Calculations on trigonal SiO2(01-11) grown on bcc Ta(100) with r2SCAN+rVV10 (remark: this method missed its lab check) yield a static permittivity of the film's bulk crystal along the normal of 4.59 and an electronic permittivity of the film's bulk crystal along the normal of 2.44.
With r2SCAN+rVV10, we obtain for RbSe4TaTl2 (space group #121) a field gradient Vzz (Ta) of 9.09 ×10²¹ V/m², a field gradient's asymmetry (Ta) of 0.00, a quadrupole coupling size (Ta) of 697 MHz, a highest NQR line (Ta) of 149 MHz, a field gradient Vzz (Se) of -5.69 ×10²¹ V/m² and a field gradient's asymmetry (Se) of 0.79.
Calculations on AuC4Cs2Cu (space group #123) with r2SCAN+D3(BJ) yield an energy of formation of 0.19 eV per atom.
With r2SCAN+rVV10, we obtain for the (114) surface of MgPd2Pt5 (space group #139) a surface energy of 2.01 J/m².
With DFT-r2SCAN, we obtain for C3Ge2Si3 (space group #156) (strained +1.5% in shear between [11-20] and [1-100]) a lowest optical phonon at the zone centre (negative if imaginary) of 72.83 cm⁻¹.
Calculations on CuO4Y2 (space group #139) with r2SCAN+U yield a field gradient Vzz (Y) of 2.91 ×10²¹ V/m², a field gradient's asymmetry (Y) of 0.00, a field gradient Vzz (Cu) of -4.22 ×10²¹ V/m², a field gradient's asymmetry (Cu) of 0.00, a quadrupole coupling size (Cu) of 22.4 MHz and a highest NQR line (Cu) of 11.2 MHz.
With rVV10, we obtain for Ge4SSe6Te (space group #156) a volume of 24.0 Å³ per atom.
Calculations on Ca4Sn2N (space group I41/amd) with DFT-r2SCAN yield an interband ε2 (3 eV) of 11 and an interband ε2 (5 eV) of 6.1.
With rMS-RPBEl, we obtain for Al2CTe (space group I-42d) a mean electron mass of 0.29 electron masses.
Calculations on triclinic hilgardite (Ca2B5O9Cl·H2O) (space group #1) with DFT-r2SCAN yield a strongest Raman line of 3510 cm-1, a strongest Raman line percent of area of 24, a strongest Raman line efficiency of 30 ×10⁻⁹ per cm per sr, a total Raman efficiency of 120 ×10⁻⁹ per cm per sr and a mean electronic permittivity of 2.74.
With r2SCAN + spin-orbit coupling, we obtain for BrCl2Sc2 (space group #12) a valence spin splitting of 0.00 meV, a valence spin splitting coefficient α of 0.00 eV Å, a conduction spin splitting of 0.00 meV and a conduction spin splitting coefficient α of 0.00 eV Å.
Calculations on CdK2PbRb2SnZn (space group #8) (m/n superlattice, m = 1, n = 1) with DFT-HSE06 yield a calculated band gap of 0.47 eV.
Calculations on H4I5Np (space group #1) with r2SCAN+rVV10 yield a mean electron mass of 4.10 electron masses.
With r2SCAN+rVV10, we obtain for LaGaI4 (space group C2/m) an energy above hull of 93 meV/atom, a cohesive energy of 3.39 eV/atom, a density of 4.64 g/cm³ and a formation energy with spin-orbit coupling of -1.198 eV/atom.
Calculations on PrPt4B (space group P6/mmm) with DFT-r2SCAN yield a field gradient's asymmetry (B) of 0.00.
With DFT-r2SCAN, we obtain for 2H-AlP a volume of 20.5 Å³ per atom.
With DFT-r2SCAN, we obtain for Pd2ScZn2Zr (space group #164) a nearest neighbours (Pd–Zn) of 2.55 Å, a nearest neighbours (Sc–Zn) of 2.95 Å and a nearest neighbours (Zr–Pd) of 2.96 Å.
Calculations on Sr2CuZn (space group R3m) (on the lattice of Ba2CuZn) with rVV10 yield a lowest optical phonon at the zone centre (negative if imaginary) of 60.72 cm⁻¹.
With DFT-r2SCAN, we obtain for BaPdO3 (space group C2/m) a static permittivity of 20.4.
Calculations on B3Mo2 (space group #44) with DFT-HSE06 yield a bulk modulus of 327 GPa.
With DFT-PBEsol, we obtain for gallium-site tin (8-fold site) in Ga3La2PdPt4 (space group #21) (1 of 9 replaced) a substitution energy of -0.12 eV.
With r2SCAN+U, we obtain for monoclinic CeO4P a bulk modulus of 119 GPa. When it is measured, the bulk modulus is 121 GPa (polycrystal).
Calculations on S2Se4TiW2 (space group #156) (uniaxially strained by -3.6% along [11-20], zero transverse strain) with r2SCAN+D3(BJ) yield a density of states within about 0.2 eV of the Fermi level of 0.207 states/eV per atom, an energy relative to the unstrained cell of 16.98 meV/atom and a uniaxial stress, positive in tension of -7.551 GPa.
Calculations on F8Hg2PbZn (space group #10) with DFT-r2SCAN yield a mean electron mass of 1.60 electron masses.
With DFT-HSE06, we obtain for alpha-ThSi2-type LaGe2 (space group I41/amd) (+1% uniaxial strain along [001]) a lowest optical phonon at the zone centre (negative if imaginary) of 61.32 cm⁻¹.
Calculations on Al2As2Sr (space group #10) with DFT-r2SCAN yield a bulk modulus of 58 GPa.
With DFT-r2SCAN, we obtain for CeS2 (space group #62) (absolute temperature 300 K) a median free path (heat carriers) of 23 nm, a median speed (heat carriers) of 2.5 km/s and a median lifetime (heat carriers) of 8.9 ps.
With r2SCAN + spin-orbit coupling, we obtain for Pd3S (space group Cmcm) (remark: The undoped crystal's own electrons and holes change the coefficient by 10 μV/K or more up to 10²¹ per cm³ at 300 K, up to 10²¹ at 600 K and up to 10²¹ at 900 K, and the second set's often at heavier doping and lower temperature too. Those values, of which some even have their sign reversed, hang on the overlap, and on giving electrons and holes the same relaxation time. r2SCAN can close a real gap. HSE06 gives these bands no gap) a undoped Seebeck coefficient (a, 300 K) of 2 μV/K, a undoped Seebeck coefficient (a, 600 K) of -1 μV/K, a undoped Seebeck coefficient (a, 900 K) of -5 μV/K, a undoped Seebeck coefficient (b, 300 K) of 6 μV/K, a undoped Seebeck coefficient (b, 600 K) of -5 μV/K and a undoped Seebeck coefficient (b, 900 K) of -17 μV/K.
With DFT-r2SCAN, we obtain for Zn3In2O6 (space group R3m) an energy above hull of 84 meV/atom, a cohesive energy of 4.04 eV/atom and a density of 6.19 g/cm³.
With HSE06 + spin-orbit coupling, we obtain for electrons as charge carriers in Al11InO17 (space group #194) a Seebeck coefficient at 900 K (doping 1e+18 per cm³) of -732 μV/K, a Seebeck coefficient at 900 K (doping 1e+19 per cm³) of -534 μV/K, a Seebeck coefficient at 900 K (doping 1e+20 per cm³) of -335 μV/K and a Seebeck coefficient at 900 K (doping 1e+21 per cm³) of -133 μV/K.
Calculations on a-Si0.85Sr0.15O1.85 with r2SCAN+rVV10 (remark: a learned potential made the glass) yield a mean Born charge (O) of -1.65 e, a mean Born charge (Si) of 3.18 e and a mean Born charge (Sr) of 2.41 e.
With DFT-HSE06, we obtain for Au2Ti3Zr3 (space group #155) (at the lattice parameters of Ti3Nb3Au2) a calculated band gap of 0.00 eV.